A15 W₃Si
functional: HSE06 hybrid DFT
density of states N(E) averaged over approximately E_F ± 0.4 eV: 0.342 states/eV per atom
G_H: 158.1 GPa
E_VRH: 404.6 GPa
C11: 588.8 GPa
C12: 164.7 GPa
C44: 129.7 GPa

Fe8Ga (space group I4/mmm), neutral Fe vacancy (8-fold site), 27-atom cell
functional: r²SCAN+rVV10
density of states N(E) averaged over approximately E_F ± 0.4 eV: 0.658 states/eV per atom
electron spin polarization in an energy window around E_F: -47.70 %
total magnetization of the cell: 61.18 μB
highest spin magnetic moment among all atomic sites: 2.953 μB

AlInLa (space group #157), neutral indium vacancy (V_In), 27-atom cell
functional: DFT (PBEsol)
density of states N(E) averaged over approximately E_F ± 0.4 eV: 0.684 states/eV per atom

Sn₈HgZnPt₆La₄ (space group #121)
functional: r2SCAN meta-GGA
density of states N(E) averaged over approximately E_F ± 0.4 eV: 0.378 states/eV per atom

ScLuTe₂ (space group #164)
functional: rMS-RPBEl
remark: doubtful: the cell isn't fully relaxed
density of states N(E) averaged over approximately E_F ± 0.4 eV: 0.529 states/eV per atom

TaNiF₆ (space group #123), P4/mmm order with 33% unlike pairs
functional: r2SCAN meta-GGA
density of states N(E) averaged over approximately E_F ± 0.4 eV: 0.279 states/eV per atom
electron spin polarization in an energy window around E_F: 0.98 %
highest spin magnetic moment among all atomic sites: 1.793 μB

BiY₂O₂ (space group #139)
functional: DFT-LDA
density of states N(E) averaged over approximately E_F ± 0.4 eV: 0.118 states/eV per atom

TaCo2Al (space group Fm-3m)
functional: optB88-vdW
density of states N(E) averaged over approximately E_F ± 0.4 eV: 0.536 states/eV per atom
electron spin polarization in an energy window around E_F: -0.40 %
highest spin magnetic moment among all atomic sites: 0.984 μB
measured: ordered moment = 0.75 μB (for Co)

CuYP (space group #109), lanthanum substitutional on yttrium (La_Y), 1 in 10
functional: r2SCAN meta-GGA
density of states N(E) averaged over approximately E_F ± 0.4 eV: 0.394 states/eV per atom

CoSn (space group P21/c)
functional: HSE06 hybrid DFT
remark: doubtful: the average over energy may be far from the value at the Fermi level itself, and can even change the other way
density of states N(E) averaged over approximately E_F ± 0.4 eV: 0.237 states/eV per atom

Mo₂V₂Ge₃Si₅ (space group #38), titanium substitutional on vanadium (Ti_V) (next to 3 Ge and 7 Si), 1 in 6
functional: DFT-LDA
density of states N(E) averaged over approximately E_F ± 0.4 eV: 0.357 states/eV per atom

Hf3Ti7Ga3Sb3 (space group P-62m), neutral Hf-on-Ga antisite, 32-atom cell
functional: HSE06 hybrid DFT
density of states N(E) averaged over approximately E_F ± 0.4 eV: 0.514 states/eV per atom